According to r2SCAN+rVV10, TiTeSe$_{4}$ [C2/m] has an in-plane effective electron mass m*$_{e}$,∥ of 0.47 m₀, an electron DOS effective mass of 2.6 m₀, a N$_{C}$ (300 K) of 1e+20 cm⁻³, an energy offset of the second conduction band from the first of 0.03 eV, a m$_{h}$* of 0.18 m₀ and an in-plane hole effective mass of 0.13 m₀.

At the GGA-PBEsol level, In$_{2}$PBi [I$\bar{4}$2d] shows a cell volume per atom of 31 A^3/atom.

At the r²SCAN level, LaRhGa3 [Cmcm] shows a La 5d PDOS at E$_{F}$ (states/eV/La atom) of 0.37, a La 4f PDOS at E$_{F}$ (states/eV/La atom) of 0.063, a Rh 4d PDOS at E$_{F}$ (states/eV/Rh atom) of 0.44, a Ga 4s PDOS at E$_{F}$ (states/eV/Ga atom) of 0.023 and a Ga 4p PDOS at E$_{F}$ (states/eV/Ga atom) of 0.20.

According to r²SCAN, Zr$_{2}$TaIr$_{3}$ [Immm] has a g(E$_{F}$) of 0.32 per eV per atom.

According to r²SCAN, HfW$_{2}$O$_{8}$ [P2$_{1}$3] has an average vibrational frequency of the hafnium atoms of 160 cm^-1, an average vibrational frequency of the tungsten atoms of 208 cm^-1 and an average vibrational frequency of the oxygen atoms of 449 cm^-1.

At the HSE level, BiSbTe$_{2}$S [R3m] shows a calculated VBM–CBM gap of 0.8 eV.

According to r²SCAN, MgMnPt$_{2}$ [P4/mmm] has a maximum ρλ over the transport axes of 18.8 ×10⁻¹⁶ Ω m².

According to r2SCAN+rVV10, BaBS$_{3}$ [P1] has an elastic tensor component C$_{11}$ of 50.0 GPa, an elastic tensor component C$_{12}$ of 27.3 GPa, an elastic tensor component C$_{13}$ of 20.5 GPa, an elastic tensor component C$_{22}$ of 56.6 GPa, an elastic tensor component C$_{23}$ of 13.9 GPa and an elastic tensor component C$_{33}$ of 18.5 GPa.

According to r²SCAN, Fe$_{2}$Co$_{4}$GaSi [R$\bar{3}$m] has an average QTAIM atomic volume of Fe of 10.2 Å³, an average QTAIM atomic volume of Co of 11.4 Å³, an average QTAIM atomic volume of Ga of 11.6 Å³ and an average QTAIM atomic volume of Si of 11.7 Å³.

At the r²SCAN level, La$_{3}$Co$_{2}$Cu$_{4}$ [C2/m] shows a largest local spin moment inside an integration sphere of 1.49 μ_B.

At the HSE level, Cr$_{3}$C$_{2}$ [Pnma] shows a cell volume per atom of 8 A^3/atom. As measured, it has a volume of 8.98 Å³/atom (diffraction).

According to r²SCAN, Cs$_{2}$Cu$_{3}$SnF$_{12}$ [R$\bar{3}$m] has a hole effective mass in the ab plane of 9.5 m₀ and a m$_{h}$* (∥ c) of 3.8 m₀.